Simulation summary

PBEsol+U predicts that triclinic ZnGa$_2$S$_2$TeSe [P1] has a volume per atom of 23 Å³/atom.
r²SCAN gives type III KGdP$_4$O$_{12}$ a volume per atom of 13 Å³/atom. When it is measured, the volume is 13.35 Å³/atom (diffraction).
r²SCAN predicts that orthorhombic Ta$_3$PdAu$_2$Zn$_6$ [Cmmm] has a volume per atom of 15 Å³/atom.
r2SCAN+U predicts that orthorhombic NFO [I2$_1$2$_1$2$_1$] has a volume per atom of 10 Å³/atom.
GGA-PBEsol gives trigonal NaCuCdS$_2$ [P3m1] (at a pressure of 3 GPa) a volume per atom of 19 Å³/atom.
r²SCAN predicts that orthorhombic NiSn$_2$ [Cmce] has a volume per atom of 19 Å³/atom.
r²SCAN gives monoclinic CaZnUO5 [P21/c, monoclinic] a volume per atom of 14 Å³/atom.
r²SCAN gives tetragonal Ti$_3$V$_2$Fe$_{10}$Sn$_2$Ge$_2$Sb [I4/mmm] a volume per atom of 13 Å³/atom.
r²SCAN predicts that tetragonal HfNb$_2$Ga$_2$ [P4/mbm] has a volume per atom of 17 Å³/atom.
r2SCAN+rVV10 gives rhombohedral ZnTiSb$_2$O$_6$ [R3] a volume per atom of 13 Å³/atom.
r²SCAN predicts that orthorhombic LiAgF$_3$ [Cmmm] has a volume per atom of 12 Å³/atom.
r²SCAN gives K2URuO6 [Fm-3m] a volume per atom of 14 Å³/atom.
r²SCAN predicts that B20-type manganese monogermanide has a volume per atom of 14 Å³/atom.
r²SCAN gives NiTaO4 [P2/c] a volume per atom of 10 Å³/atom.
GGA-PBEsol predicts that CdHg2S2Se [Cmc21] (at 1.5 GPa) has a volume per atom of 26 Å³/atom.
GGA-PBEsol predicts that orthorhombic zirconium oxide [Pbcn] has a volume per atom of 12 Å³/atom. Experiment gives ZrO2 (P21/c) a volume of 11.73 Å³/atom (298 K, diffraction).
HSE06 predicts that rhombohedral InScAl$_3$N$_5$ [R3m] (ε_[0001] = +1.2%, uniaxial) has a volume per atom of 12 Å³/atom.
PET-OMat-S (machine-learned potential) gives monoclinic Ga$_5$NPAs$_3$ [Cm] a volume per atom of 20 Å³/atom.
r²SCAN gives Mn3Co2As5 [R-3m] a volume per atom of 16 Å³/atom.
sX-LDA gives rhombohedral AcRhH$_6$ [R-3m] (biaxially strained by -2% in the (0001) plane) a volume per atom of 9 Å³/atom.
GGA-PBEsol gives tetragonal NaCdP [P4/nmm] a volume per atom of 22 Å³/atom.
r²SCAN gives tetragonal Ti$_2$AgIn$_3$ [P4/mmm] a volume per atom of 19 Å³/atom.
PET-OMat-S+D3(BJ) (machine-learned potential) predicts that ZnSiPAs [I212121] has a volume per atom of 20 Å³/atom.
r²SCAN predicts that La3CuZrS7 [P63] (-2.4% biaxial strain in the (10-10) plane) has a volume per atom of 24 Å³/atom.
r2SCAN+rVV10 predicts that Pt(NH3)2(NO2)2 [C2/m] has a volume per atom of 9 Å³/atom.
r²SCAN gives cubic Mo$_3$Mg [Pm-3n] a volume per atom of 16 Å³/atom.
GGA-PBEsol predicts that Rh [P63/mmc] (-1% biaxial strain in the (0001) plane) has a volume per atom of 13 Å³/atom. When unstrained Rh (Fm-3m) is measured, the volume is 13.75 Å³/atom (diffraction).
HSE06 gives cubic monocalcium silicate perovskite [Pm-3m] a volume per atom of 9 Å³/atom. Experiment gives CaSiO3 (P-1) a volume of 13.23 Å³/atom (diffraction).
r2SCAN+rVV10 gives cubic molybdenum(VI) fluoride [Im-3m] a volume per atom of 18 Å³/atom. Experiment gives MoF6 (Pnma) a volume of 14.84 Å³/atom (diffraction).
r²SCAN gives Ti6MoGa [P-6m2] a volume per atom of 17 Å³/atom.
r²SCAN gives monoclinic CaMg$_2$Ga$_4$ [C2/c] a volume per atom of 21 Å³/atom.
r²SCAN predicts that orthorhombic Ti$_5$Ir [Cmmm] has a volume per atom of 16 Å³/atom.